compound	symmetry	case	lab value	functional	remark	result
YbCl₂	Pbca	-	formation enthalpy = -191.1 kcal/mol (298 K)	r²SCAN+rVV10, corrected for spin-orbit coupling	-	formation energy -2.65 eV/atom
BaSr₃In₄As₂P₂	I4mm	(1,1) superlattice	-	SCAN+rVV10	-	density of states within about 0.4 eV of the Fermi level 0.276 states/eV per atom
orthorhombic Sb2Se3	Pnma	-1% biaxial strain in the (100) plane	-	r²SCAN+D3(BJ)	-	lowest optical phonon at the zone centre (negative if imaginary) 17.86 cm⁻¹
SnPo	F-43m	(110) face, thickness t = 12.7 Å	-	r2SCAN	-	theoretical band gap 0.35 eV
Sb₂O₃	P2₁/m	-	Sb2O3 (senarmontite, Fd-3m): band gap = 4.2 eV	HSE06+D3(BJ)	-	theoretical band gap 3.87 eV
wurtzite BeTe	-	point defect F_Te	-	r²SCAN with HSE06 band edges	-	emission width at 300 K (hole capture at charge 0) 0.39 eV
GaAl₂N₃	I4/mmm	-2.4% equibiaxial strain in (001)	GaAl2N3 (alloy, P63mc): band gap = 4.87 eV (film, optical transmittance and reflectance)	r2SCAN	-	theoretical band gap 3.18 eV
Cu₃GeSe₃S	Cm	-	-	r2SCAN	-	bulk modulus 75 GPa
ZnTlAlSe₃Te	P1	-	-	HSE06	-	lattice constant a 5.716 Å; lattice constant b 5.743 Å; lattice constant c 7.113 Å; density 5.596 g/cm³; mean distance to the nearest neighbour 2.492 Å; mean distance from Se to its 3 nearest neighbours 2.532 Å
Sr₂TaN₃	Cmcm	-	-	r2SCAN	-	electrons per atom (filled shells, Ta 5d) 2.8; band centre from the valence band top (filled shells, Ta 5d) -3.35 eV; electrons per atom (filled shells, N 2p) 4.4; band centre from the valence band top (filled shells, N 2p) -2.32 eV
UOCl	R-3m	-	-	r²SCAN+rVV10	-	volume 20.9 Å³/atom
CaMg₅N₂Bi₂	I4/mmm	-	-	HSE06	-	theoretical band gap 0.89 eV
LiCa₂C₃H	P4/mbm	point defect N_C, Wyckoff site 4g, x = 0.36, y = 0.86, z = 0	-	r²SCAN with HSE06 band edges	further charges may be stable	transition level above valence band (+1/-1) 1.72 eV; transition level below conduction band (+1/-1) 0.27 eV
YAgNiGe2	I-4m2	-	-	PET-OMat-S (machine-learned potential)	without LO-TO splitting	highest zone-center phonon frequency 258 cm-1
YbSb2O4Cl	P4/mmm	-	-	HSE06	-	theoretical least direct gap 1.99 eV
W₂C₃	Cmcm	-	-	HSE06	-	formation energy 0.95 eV/atom
Sc₃PdGaAl₂Ge₂	Amm2	-	-	r2SCAN	-	wavelength (dip in reflectance) 390 nm; reflectance (dip in reflectance) 46 %
enargite-type Cu₃PS₄	-	point defect Liᵢ, at the chemical potential limit most favorable to the defect	-	r²SCAN with HSE06 band edges	further charges may be stable	formation energy with Fermi level at valence band top (charge +1) 0.26 eV
cubic KCl(100) on a cubic BAs(110) substrate	-	-	-	r²SCAN+rVV10 with HSE06 band edges	-	valence offset (film less substrate) -1.89 eV; conduction offset (film less substrate) 2.95 eV
ordered W₀.₅Mo₀.₅O₃	P2₁/c	-	-	HSE06	-	net magnetic moment 0.00 μB/atom
Yb₂CoOsO₆	P-1	-	-	r²SCAN+U	-	net magnetic moment 0.00 μB/atom
ordered In₀.₈₇₅Al₀.₁₂₅N	Amm2	-	-	PBEsol	-	elastic Debye temperature 400.6 K
Ca₃Mg₂	Fdd2	-	-	r2SCAN	-	mean Bader charge (Ca) 1.02 e; mean Bader charge (Mg) -1.53 e
NaBaScSi₂O₇	P2₁/m	-	-	r²SCAN shifted to the HSE06 gap	-	refractive index at long wavelengths 1.71; electronic permittivity 2.93; refractive index at 589 nm 1.73; birefringence at long wavelengths 0.028; birefringence at 589 nm 0.030; Abbe number 54